Computed values

Q: What does r2SCAN give for ZrSn2O6 [P-31m]?
A: The mean on-site interatomic force constant (IFC) for Zr is 281 N/m, the mean on-site interatomic force constant (IFC) for Sn is 433 N/m and the mean on-site interatomic force constant (IFC) for O is 211 N/m.

Task: estimate the r²SCAN+rVV10 result for the (710) surface of SnSiSe3 [Ibam] (remark: perhaps lowered by a distortion).
Answer: surface formation energy 0.14 J/m2

Q: What does r²SCAN+rVV10 give for W2As3 [C2/m] (no spin)?
A: The formation energy is -0.06 eV/atom.

Task: estimate the revTPSS result for Ag5SbO4Te [P4/nmm].
Answer: electronic density of states near the Fermi level (within about 0.4 eV) 0.086 states/eV per atom

Q: What does AMSET without the carriers' screening of phonons (r²SCAN's bands fitted to HSE06's, with spin-orbit coupling) give for Y6TeO12 [R-3]?
A: The relative contribution of polar optical phonons to electron scattering in the pure crystal at 900 K is 99 %, the n-type power factor anisotropy at 900 K (AMSET, best-axis peak over worst-axis value at the same doping) is 1.7, the n-type PF_max at 900 K (AMSET, best axis) is 1.4 μW/(cm K²), the σ (AMSET, ne = 10¹⁹ cm⁻³, T = 900 K) is 3 S/cm and the electron mobility at n = 10¹⁹ cm⁻³ and 900 K (AMSET) is 2 cm2/V·s.

Task: estimate the r²SCAN+U result for Cs2MgVF6 [Fm-3m].
Answer: saturation magnetisation μ_0M_s 0.23 T

Task: estimate the HSE06 result for AuTaBr6 [R-3] (at 4 GPa).
Answer: lattice parameter along the a axis 6.385 Å, length of lattice vector c 17.64 Å, density ρ 6.855 g/cm^3, mean nearest-neighbor separation 2.526 Å, minimum distance from Ta to its nearest neighbors 2.491 Å and d_max from Ta to its first coordination shell 2.491 Å

As measured, unstrained GaP (F-43m) has a volume of 20.24 Å³/atom (diffraction).
Task: estimate the PET-MAD-S 1.6 (machine-learned potential) result for 2H-GaP (-1.5% biaxial strain in the (11-20) plane).
Answer: mean atomic volume 19.8 Å³/atom

Task: estimate the LDA result for a (100)-oriented slab of CaCu9Cd2 (about 8 Å thick, with Ag for the outermost Cd).
Answer: work function 4.55 eV

Task: estimate the r2SCAN result for BaPt2Ga4 [Immm].
Answer: median phonon energy weighted by contribution to the resistivity at 77 K 9.4 meV

Task: estimate the r²SCAN+U result for SrMnB2O5 [Pbca].
Answer: convex hull distance ΔE_hull 0.0 meV/atom and density ρ 3.94 g/cm^3

Q: What does r2SCAN give for CaAl2Ge2O8 [P-3]?
A: The electron occupation of the 3p subshell per aluminum atom is 0.7, the DOS-weighted average of E − E_VBM over occupied Al 3p states is -3.17 eV, the electron occupation of the 4s subshell per germanium atom is 0.5, the DOS-weighted average of E − E_VBM over occupied Ge 4s states is -7.07 eV, the electron occupation of the 4p subshell per germanium atom is 1.0 and the DOS-weighted average of E − E_VBM over occupied Ge 4p states is -3.96 eV.

Q: What does r²SCAN + spin-orbit coupling give for MgSb2Se4 [C2/m] (remark: The undoped crystal's own electrons and holes change the coefficient by 10 μV/K or more up to 10¹⁸ per cm³ at 900 K, and the second set's often at heavier doping and lower temperature too. Those values hang on the gap, and on giving electrons and holes the same relaxation time. r2SCAN usually makes a gap too narrow. HSE06 gives these bands a gap of 1.21 eV)?
A: The intrinsic thermopower at 600 K is -335 uV/K and the intrinsic thermopower at 900 K is -236 uV/K.

Task: estimate the PBEsol result for Hf2ZrGeS8 [Cmmm].
Answer: formation energy -1.10 eV/atom

Q: What does MACE-MPA-0 (machine-learned potential) give for Mo2Ir3Au3 [Pmmn]?
A: The bulk modulus B0 is 211 GPa.

Q: What does r²SCAN+rVV10 with HSE06 band edges give for the ZnGa2S4(100)/AlSb(110) heterojunction?
A: The valence band lineup (ZnGa2S4 measured from AlSb) is -1.33 eV and the conduction band lineup (ZnGa2S4 measured from AlSb) is 0.69 eV.

Task: estimate the r²SCAN+rVV10 result for GdMgNi3B [P6/mmm].
Answer: formation energy -0.37 eV/atom

Task: estimate the HSE06 result for NaInSnO4 [Pmc21].
Answer: calculated band gap Eg 3.37 eV

Task: estimate the HSE06 result for Hg3SiSe2F6 [P-3m1].
Answer: calculated band gap Eg 3.88 eV

Q: What does r2SCAN give for LaRhBi [Pnma]?
A: The ρλ along the worst axis is 21.7 ×10⁻¹⁶ Ω m².

Q: What does r2SCAN give for BaCu9Sn4 [I4/mcm]?
A: The NN Cu–Cu separation is 2.54 Å, the shortest Cu–Sn bond length is 2.63 Å and the shortest Ba–Sn bond length is 3.54 Å.

Q: What does r²SCAN+rVV10 give for Li(100) on top of LaCuO3(01-12)?
A: The minimum distance across the interface d_min is 1.75 Å.

Task: estimate the r2SCAN result for beta-PtO2 [Pnnm] (at 600 K).
Answer: κL along a 40 W/m·K, κ_lat (b axis) 38 W/m·K and lattice thermal conductivity along the c axis 82 W/m·K

Q: What does r²SCAN+rVV10 give for ordered VTe0.5Se1.5 [P-6m2]?
A: The mean atomic volume is 21.9 Å³/atom.